compound  space group  case  functional  remark  result  expt.
Eu6In2NH  Fm-3m  -  r2SCAN+rVV10  -  DOS(EF) 1.16 per eV per atom  -
MgHgPb2S2Se2  P2/m  -  WC  -  calculated bandgap 0.00 eV  -
PrCoSbH  P4/nmm  -  r²SCAN  -  bulk modulus B 81 GPa  -
quartz-type germania  -  P-vacancy pair (PGe–VGe)  PBE0  P_Ge–v_Ge(-3) may not be converged; P_Ge–v_Ge can rearrange into a lower defect; v_Ge(-4) may not be converged; v_Ge can rearrange into a lower defect  association energy (energy released on pairing) for P_Ge⁺¹ + Vac_Ge⁻⁴ -> (P_Ge-Vac_Ge)⁻³ 2.76 eV  -
Ti5Ni2Zn4  Pbam  -  r²SCAN  -  first-neighbor distance r(Ti–Ni) 2.44 Å; first-neighbor distance r(Ni–Zn) 2.57 Å; first-neighbor distance r(Ti–Zn) 2.74 Å  -
Fr2WF6  I4/mmm  -  r2SCAN+U  -  E_hull 0.0 meV atom⁻¹; theoretical density 6.09 g/cm^3  -
RbInH2  Pnma  -  r2SCAN shifted to the HSE06 gap  -  refractive index na at 589 nm 2.12; n (E ∥ b, λ = 589 nm) 6.49; nc(589 nm) 2.12  -
Heusler HoCu2In  -  -  r²SCAN  -  volume per atom 17.6 A^3/atom  volume 17.77 Å³/atom (diffraction)
LaAcTh2As4  P2/m  -  r2SCAN+rVV10  -  volume per atom 28.8 A^3/atom  -
Cd4SnSiO8  I-4  -  r2SCAN+D3(BJ)-ATM  -  orientationally averaged effective hole mass (harmonic average) 1.939 m0  -
Ni5Mn2Sb  I4/mmm  -  PBEsol  -  density of states N(E) averaged over approximately EF ± 0.2 eV 0.778 states/eV per atom; maximum site-projected spin moment 2.931 μ_B  -
PbTi7O16  P1  -  r2SCANh  -  net magnetization 0.00 μB/atom  -
β-strontium orthosilicate  -  Sr vacancy defect (VSr), site 4e at 0.31 0.16 0.08  r2SCAN with HSE06 band edges  further charges may be stable  ZPL energy for electron capture by the -1 charge state 4.38 eV; lattice relaxation energy for electron capture by the -1 charge state 1.54 eV; average vibrational quantum for electron capture by a centre of charge -1 66 meV; lower bound on the electron–phonon coupling strength (Huang–Rhys S) for electron capture at defect charge -1 23.3; classical barrier for nonradiative electron capture in the -1 charge state 1.31 eV; emission maximum assuming radiative electron capture by a center of charge -1 2.84 eV  -
ordered W0.5Mo0.5B  I41md  -  r²SCAN  -  absorptive part ε2 of the interband dielectric function averaged from 800 to 2500 nm 52  -
Li2SiF6  P321  at 300 K  r²SCAN  -  lattice thermal conductivity along the a axis 2.9 W/m·K; lattice thermal conductivity along the b axis 2.9 W/m·K; c-axis lattice thermal conductivity 2.8 W/m·K  -
B20 manganese monosilicide  -  -  r²SCAN  -  shear modulus G 107 GPa; E 269 GPa  -
BaNi8As4  I4/m  -  r²SCAN  -  calculated bandgap 0.00 eV  -
PbTi2O6  C2/m  native Ti interstitial (Ti_i)  DD-RSH-CAM  further charges may be stable  transition level (+4/+3) above Ev 2.68 eV; transition level (+4/+3) below Ec 0.15 eV; triple donor level (+3/+2) above Ev 2.75 eV; triple donor level (+3/+2) below Ec 0.09 eV; double donor level (+2/+1) above Ev 2.80 eV; double donor level (+2/+1) below Ec 0.04 eV  -
Cu2InAlTe4  I-4  -  r2SCAN+rVV10 and r2SCAN  -  dimensionless Fröhlich hole–phonon coupling constant 0.264; Eb (hole polaron) 6.5 meV; average LO phonon energy 24 meV  -
Rb2YbI4  I4/mmm  -  r2SCAN+rVV10  -  average Bader charge of Rb 0.86 e; average Bader charge of Yb 1.46 e; average Bader charge of I -0.80 e  -
Cu2GaF6  Pnnm  (100) surface, ending in 2 F over F  r²SCAN  -  magnetization integrated within the sphere around each topmost Cu atom 0.44 μ_B  -
Al2SbP  P-4m2  -  r2SCAN+rVV10 and r2SCAN  signs depend on the cell's orientation  d15 coefficient -1.4 pC/N; d31 coefficient -0.6 pC/N  -
GdBiCr2O8  Imm2  -  HSE06  -  calculated bandgap 1.90 eV  -
MgS2  Pa-3  free carriers (electrons)  r2SCAN+SOC  -  highest power factor normalised by the relaxation time at 300 K 34 ×10¹⁰ W/(m K² s); highest power factor normalised by the relaxation time at 600 K 60 ×10¹⁰ W/(m K² s); highest power factor normalised by the relaxation time at 900 K 73 ×10¹⁰ W/(m K² s)  -
In6WO12  R-3  interstitial O, in the growth that favours it most  r2SCAN with HSE06 band edges  -  defect formation energy at the valence band maximum (q = +4) 0.42 eV; defect formation energy at the valence band maximum (q = +3) -0.27 eV; defect formation energy at the valence band maximum (q = +1) 1.22 eV; defect formation energy at the valence band maximum (q = 0) 2.68 eV; defect formation energy at the valence band maximum (q = -1) 5.43 eV; defect formation energy at the valence band maximum (q = -2) 7.23 eV  -
Sc4AgP  F-43m  -  r²SCAN  -  unscreened plasma frequency 1.17 eV; root-mean-square Fermi velocity 1.18 ×10⁵ m/s; figure of merit ρ0λ 47.5 ×10⁻¹⁶ Ω m²; transport spin polarization Pt -6 %  -
Y2Ru3Al  R-3m  -  r²SCAN  -  bare Drude plasma energy 4.22 eV; unscreened plasma energy (minimum over polarisation directions) 4.06 eV; position of the lowest plasmon resonance 15.05 eV; plasmonic quality factor −ε1/ε2 at 633 nm 0.24; absorptance averaged over the solar spectrum in the opaque limit 36 %; visible light transmittance of a 10 nm film 21 %  -
Na3Tm2ScO6  C2/m  -  r²SCAN  -  first-neighbor distance r(Sc–O) 2.15 Å; first-neighbor distance r(Tm–O) 2.23 Å; first-neighbor distance r(Na–O) 2.43 Å  -
Cu5Zn4Sn  P4/mmm  -  BEEF-vdW  -  density of states N(E) averaged over approximately EF ± 0.2 eV 0.275 states/eV per atom  -
ScInS2  R-3m  -  HSE06  -  frequency of the lowest Γ-point optical mode (negative values denote imaginary frequencies) 46.21 1/cm  -
SrGe5Br12  C2/m  -  r2SCAN+rVV10  -  mh* at 25° from [10−1] 2.6 m0; mh* at 8° from [101] 2.8 m0; effective mass of holes in the b direction 3.3 m0  -
MnOF  Imma  -  r2SCAN+U shifted to the HSE06 gap  -  static index of refraction (electronic only) 1.88; electronic contribution to the dielectric constant 3.52; n at 589 nm 1.94; Δn (long-wavelength limit) 0.532; refractive-index anisotropy at 589 nm 0.623; Abbe number 18  -